tetragonal FeHfO₆Sr₂ in P4/mmm was studied in r2SCAN meta-GGA, where its site-averaged Fe spin moment (incl. induced contributions) equals 3.93 μ_B.
A nitrogen atom occupying a sulfur lattice site in rhombohedral hafnium disulphide in R3̄m (Δμ at the growth limit of lowest defect ΔH_f) was studied in r2SCAN+rVV10 with HSE06 band edges, where its defect formation energy ΔH_D,q (q = +1, E_F = E_V) equals 2.21 eV, its defect formation energy ΔH_D,q (q = 0, E_F = E_V) equals 2.00 eV and its defect formation energy ΔH_D,q (q = -1, E_F = E_V) equals 2.03 eV.
rhombohedral Cd₆HgSeTe₆ in R3m was studied in DFT-LDA, where its V/N equals 32.7 Å^3/atom.
rhombohedral aluminum nitride in R3m was studied in DFT-LDA, where its ΔE relative to the WZ phase equals 12.77 meV/atom.
Within r2SCAN meta-GGA, triclinic ordered SrHf₀.₇₅Ti₀.₂₅O₃ in P1̄ is found to have a second-order elastic constant C11 of 285 GPa, a second-order elastic constant C12 of 112 GPa, a second-order elastic constant C13 of 101 GPa, a second-order elastic constant C22 of 295 GPa, a second-order elastic constant C23 of 109 GPa and a second-order elastic constant C33 of 310 GPa.
Sr2RhGa7 in P-4m2 was studied in r2SCAN meta-GGA, where its real part of the dielectric constant at a wavelength of 633 nm equals -0.10 and its imaginary part of the dielectric function at 633 nm equals 27.
rhombohedral F₁₂In₃KTl₂ in R3̄m was studied in r2SCAN meta-GGA, where its valence-band separation E_v1 − E_v2 equals 0.07 eV.
Within r2SCAN+rVV10, amorphous Hf₀.₆₂La₀.₂₂Si₀.₁₆O₁.₃₉₈N₀.₃₂₈ (remark: a learned potential made the glass) is found to have a mass density (ρ) of 7.846 g/cc, an E-modulus of 120.651 GPa, an average cation coordination number of 5.918, an average bond length of 2.175 Å and an E_form of -3.212 eV/atom.
Within r2SCAN + spin-orbit coupling, rhombohedral Co₈MgY₃ in R3m is found to have a magnetic anisotropy ΔE of 0.074 meV per magnetic atom, a magnetic hardness parameter κ of 1.27, a theoretical (BH)_max of 82 kJ/m³ and a magnetization due to electron spin of 0.64 T.
When AlMgO4Sc (rhombohedral YbFe2O4-type layered, R-3m) is measured, the bulk modulus is 143 GPa (300 K, high-pressure synchrotron powder XRD). Within AFQMC on the volume (with the RPA's size correction), rhombohedral AlMgO₄Sc in R3m is found to have a bulk modulus K calculated with AFQMC of 172 GPa, an AFQMC atomic volume of 10.77 Å^3/atom and a volume correction ΔV/V from AFQMC of 0.2 %.
orthorhombic Br₅In₂RbSn in Cmc2₁ was studied in r2SCAN+rVV10, where its enthalpy of formation equals -0.97 eV/atom.
amorphous B₀.₆₆Zr₀.₂₂Si₀.₁₂O₁.₂₇₈N₀.₂₆₂ was studied in r2SCAN+rVV10 (remark: a learned potential made the glass), where its mass density (ρ) equals 2.972 g/cc, its E-modulus equals 73.183 GPa, its average cation coordination number equals 3.826, its average bond length equals 1.691 Å and its E_form equals -2.498 eV/atom.